Simulation summary

intermetallic ScZnAl₂ (space group P4/mmm, No. 123); r²SCAN; ħω_p: 5.58 eV; rms Fermi velocity ⟨v_F²⟩^(1/2): 8.27 ×10⁵ m/s; product of resistivity and mean free path: 13.8 ×10⁻¹⁶ Ω m²; min. plasma freq.: 5.47 eV; max. plasma freq.: 5.78 eV; ρ × λ (best axis): 12.6 ×10⁻¹⁶ Ω m²
TaNbMoP₃ (tantalum niobium molybdenum phosphide) (space group Amm2, No. 38), (010) surface plane, 9.8 Å thick film; rev-vdW-DF2 (remark: doubtful: the cells may differ in a second way, such as a distortion that only some of them made, so their differences needn't come from the stated change); work function: 4.5 eV
TiZrGe (titanium zirconium germanide) (space group I4/mmm, No. 139); r²SCAN; mass per unit volume: 6.404 g/cm³; mean NN distance: 2.637 Å; cell length a: 3.853 Å; unit-cell parameter c: 14.79 Å; mean distance between the zirconium site and the 8 closest atoms: 2.812 Å
intermetallic Fe₅Sn (space group P-3m1, No. 164); r²SCAN+SOC; magnetization M: 2.2 μB/atom
ikunolite (Bi₄S₃); r²SCAN+rVV10; CIELAB lightness L*: 71; a* value: 1; b*: -9; colour coordinate C* (CIELAB): 9
AgGeSiTe4 (space group C2/c); r²SCAN+rVV10; atomic volume: 31 Å^3/atom
intermetallic RhNi₅Cu₆ (space group P2/m, No. 10); PBEsol; electronic DOS in a window of about ±0.4 eV centered on the Fermi energy: 1.478 states/eV per atom; spin polarization near E_F: -13.40 %; shear modulus (VRH average): 69.03 GPa; Hill Young's modulus E_H: 185.9 GPa; max. atomic spin moment m_s: 0.252 μ_B; Voigt-Reuss-Hill Poisson ratio ν_VRH: 0.347
TiSi/GaP(100); r²SCAN; areal energy density of the interface: 0.67 J/m²
SnB₂S₄ (space group P2₁/c, No. 14); r²SCAN; ΔE_hull: 19 meV per atom; cohesive energy per atom: 4.40 eV atom⁻¹; mass per unit volume: 3.39 g/cm³; formation energy E_f calculated with spin–orbit coupling (SOC): -0.473 eV atom⁻¹
CdAlCrS₄ (cadmium aluminum chromium sulfide) (space group P4₁22, No. 91); r²SCAN; magnetization M: 0.0 μB/atom
MgCrP₂O₇ (space group P2₁/c, No. 14); r²SCAN+U; ΔE_hull: 39 meV per atom; mass per unit volume: 3.28 g/cm³
Ag₂HgSnS₂Se₂ (space group Fmm2, No. 42), (001) biaxial strain, ε = -1.2%; PET-OMAD-S (machine-learned potential); lowest ω_opt(Γ) (< 0 if imaginary): 22.40 1/cm
M-YTaO₄ (space group C2/c, No. 15), p-type transport; r²SCAN+SOC; maximum S²σ/τ at room temperature: 9.4 ×10¹⁰ W/(m K² s); maximum S²σ/τ at 600 K: 22 ×10¹⁰ W/(m K² s); maximum S²σ/τ at 900 K: 30 ×10¹⁰ W/(m K² s)
Ba₂FeSbS₅ (space group Pnma, No. 62); r²SCAN+rVV10; maximum spin moment within an atomic sphere: 3.46 μ_B; altermagnetic stabilisation energy, min E_other − min E_AM: -7.6 meV per magnetic atom
BaGe (barium germanide) (space group Cmcm, No. 63); r²SCAN; intraband plasma frequency Ω_p: 1.8 eV; ⟨v_F²⟩^(1/2): 0.41 ×10⁶ m/s; spin-summed Fermi-level DOS: 0.25 per eV per atom; electron–phonon coupling constant λ: 0.18; transport EPC parameter: 0.20; λ_tr-weighted median phonon energy: 12 meV
SrGa2O4 (space group P21), N on O's site, site 2a at 0.43 0.17 0.26; r²SCAN with HSE06 band edges; (+/0) defect level above the top of the valence band: 1.05 eV; (+/0) defect level below the bottom of the conduction band: 3.76 eV; (0/-) defect level above the top of the valence band: 2.70 eV; (0/-) defect level below the bottom of the conduction band: 2.10 eV
AgZn₂BO₄ (space group I-42m, No. 121); r²SCAN; magnetization M: 0.0 μB/atom
intermetallic Ca₂AgZn₃ (space group Fmmm, No. 69); r²SCAN; ΔE_f: -0.3 eV atom⁻¹
F-43m ErAuSn(110) on P-4m2 Ga2AsP(100) [zincblende (110)]; r²SCAN+rVV10 with HSE06 band edges (remark: 4f levels left out); valence band discontinuity ΔE_v (positive if higher in ErAuSn): 0.515 eV; conduction band discontinuity ΔE_c (positive if higher in ErAuSn): -1.22 eV
intermetallic CoAl₂ (space group I4/mmm, No. 139); r²SCAN; mass per unit volume: 4.88 g/cm³
RhPt₂Ge₃ (rhodium platinum germanide) (space group R-3c, No. 167); r²SCAN; hyperbolic window width: 0.00 eV; mean imaginary dielectric constant ε₂ due to interband transitions at wavelengths of 800 to 2500 nm: 17
Be5CN2 (space group R-3m); r²SCAN; mass per unit volume: 2.72 g/cm³; cohesive energy per atom: 5.20 eV atom⁻¹
intermetallic TiNbWIr (space group F-43m, No. 216); r²SCAN; unscreened Drude ħω_p: 3.50 eV; ħω of the lowest plasmon: 14.34 eV; −Re(ε)/Im(ε) at a wavelength of 633 nm: 0.22; solar absorptivity of the opaque material: 36 %; daylight transmittance of a 10 nm film: 11 %; mean imaginary dielectric constant ε₂ due to interband transitions at wavelengths of 800 to 2500 nm: 47
Sr₂FeWO₆ (strontium iron tungsten oxide) (space group P-1, No. 2); HSE06; largest unsigned sphere-projected magnetic moment among iron sites: 3.46 μ_B [experiment: Sr2FeWO6 (P21/c): ordered moment = 3.86 μB (for Fe, 10 K, neutron powder diffraction)]